Computed values

compound	space group	functional	remark	result
BaSI	C2/m	r²SCAN+rVV10	-	density 4.59 g/cm3; formation energy ΔEcp relative to the most competing phases 47 meV per atom; crystal binding energy relative to isolated atoms 4.12 eV atom⁻¹
Pb2AcFeO6	R3, rhombohedral	r²SCAN+U	-	mean net atomic charge of Pb from Bader analysis 1.69 e; mean net atomic charge of Fe from Bader analysis 1.92 e; mean net atomic charge of Ac from Bader analysis 2.28 e; mean net atomic charge of O from Bader analysis -1.26 e
C8H19NO8	P-1	r²SCAN+rVV10	-	mean net atomic charge of C from Bader analysis 0.63 e; mean net atomic charge of H from Bader analysis 0.32 e; mean net atomic charge of O from Bader analysis -1.25 e; mean net atomic charge of N from Bader analysis -1.09 e
Zr5CuBi3	P63/mcm, hexagonal	DFT (r2SCAN)	-	phonon cutoff energy 30 meV
RbTlAu2S2	Amm2, orthorhombic	r²SCAN+rVV10	-	volume 27.6 Å³/atom
CsMoP2O7	P21/c, monoclinic	r²SCAN+U	One compound that might be among its lowest competing phases, Cs3Mo5O4(P2O7)3 (from the Materials Project, space group P31c, with 78 atoms in its primitive cell), went uncalculated, so the energy above the hull may be too low	E_above_hull 0.0 meV per atom
ZrNb2C2	Immm, orthorhombic	r²SCAN with the coupling to phonons	-	linear specific heat coefficient γel (r2SCAN, incl. any SOC correction) 4.36 mJ/(mol K²)
YbPtIn4	Cmcm, orthorhombic	DFT (r2SCAN)	-	Yb 5d partial density of states at the Fermi level per eV per Yb atom 0.33; Yb 4f partial density of states at the Fermi level per eV per Yb atom 0.96; Pt 5d partial density of states at the Fermi level per eV per Pt atom 0.17; In 5s partial density of states at the Fermi level per eV per In atom 0.054; In 5p partial density of states at the Fermi level per eV per In atom 0.25